1. ReRh2 (Cmcm), at 2.5 GPa: r²SCAN+SOC DOS within ~0.2 eV of E_F 0.609 states/eV per atom
2. tetragonal In3Pt4Y2Ge (P-4m2): r2SCAN In 5p PDOS per atom integrated over occupied states 2.2, occupied In 5p band centre relative to E_F -3.44 eV, Ge 4s PDOS per atom integrated over occupied states 1.4, occupied Ge 4s band centre relative to E_F -8.93 eV, Ge 4p PDOS per atom integrated over occupied states 2.9, occupied Ge 4p band centre relative to E_F -3.73 eV
3. orthorhombic Cu2SrO3 (Pmmn), biaxially strained by +1.6% in the (010) plane: v2-sregTM DOS within ~0.4 eV of E_F 0.300 states/eV per atom
4. orthorhombic CrGdO3: r2SCAN volume per atom 11.2 A^3/atom [lab value: volume = 11.13 Å³/atom (diffraction)]
5. MgCd (Pmma): r2SCAN product of resistivity and electron mean free path along the least favourable axis 15.4 ×10⁻¹⁶ Ω m²
6. cubic NiTe2 (Pa-3): r2SCAN E_form -0.16 eV per atom [lab value: NiTe2 (P-3m1): formation enthalpy = -21 kcal/mol (298 K)]
7. orthorhombic Zn6Rh5 (Immm): r2SCAN G 61.6 GPa, Young's modulus E 164 GPa, Poisson ratio (ν) 0.33, theoretical density 9.71 g/cc, B 164 GPa, A_U 0.62
8. tetragonal CdAcSbO (P4/nmm): r2SCAN average electron effective mass 0.23 m0
9. monoclinic CuYSrS3(010) surface (P2_1/m), 5.8 Å thick: PBEsol calculated energy gap 1.06 eV
10. tetragonal CuLa2LiO2Se2 (P-4m2): r2SCAN bulk modulus 73 GPa
11. cubic Hf4AlS8 (F-43m): r2SCAN EFG V_zz (Al) 0.00 ×10²¹ V/m², EFG V_zz (Hf) 2.04 ×10²¹ V/m², EFG asymmetry parameter η at the Hf site 0.00, Hf NQCC (absolute value) 166 MHz, frequency of the uppermost Hf NQR line 35.6 MHz
12. orthorhombic CuPtYCa (Amm2): r2SCAN hyperbolic bandwidth 0.00 eV, mean interband ε″ (800–2500 nm) 37
13. rhombohedral K5Rb3H8 (R-3m): r2SCAN (remark: without LO-TO splitting) highest-frequency Γ mode without LO–TO splitting 774 cm⁻¹
14. orthorhombic Pd2Rh2Nb (Cmcm): r2SCAN free-carrier plasma energy without interband screening 3.30 eV, smallest eigenvalue of the unscreened plasma frequency tensor 2.85 eV, lowest plasmon excitation energy 9.27 eV, total solar absorptance of an opaque surface 34 %, fraction of daylight transmitted by a 10-nm-thick film 10 %, hyperbolic bandwidth 0.00 eV
15. MgBe2SeS2 (Cc), +1.2% uniaxial strain along [001]: HSE06 calculated energy gap 3.83 eV
16. hexagonal MoSe2(0001) with a cubic YAg(111) overlayer: r²SCAN+rVV10 shortest interfacial contact distance 2.79 Å, interfacial dipole -1.85 eV